thallium hexafluorosilicate in Fm-3m by r2SCAN => calculated direct gap E_g,dir 5.367 eV
ε-iron monosilicide, at 4 GPa by HSE06 (remark: doubtful: the step to a band edge, which was taken from another method's bands, may not hold here) => calculated direct gap E_g,dir 1.413 eV [measured: FeSi (cubic FeSi (B20), P213) at ambient pressure: smallest direct gap = 0.07 eV (single crystal, 7 K, spectroscopic ellipsometry)]
magnesium germanium nitride in P3m1 by PBEsol+SOC => calculated direct gap E_g,dir 0.197 eV [measured: MgGeN2 (Pna21): band gap = 4.28 eV (film, optical transmittance)]
Zn2SSe in P-4m2, -1% biaxial strain in the (001) plane by r2SCANh => calculated direct gap E_g,dir 2.898 eV